Computed values

## triclinic HfK₄O₄ (space group P1̄)
r2SCAN results
atomic volume: 20.2 Å3/atom

## zinc-blende boron arsenide
PBEsol results
atomic volume: 13.6 Å3/atom
experimental value: volume 13.63 Å³/atom (diffraction)